Measured properties

When Zr2Ga3 (Fdd2, Z = 8, diffraction) is measured, the cell volume V is 714.1 Å³.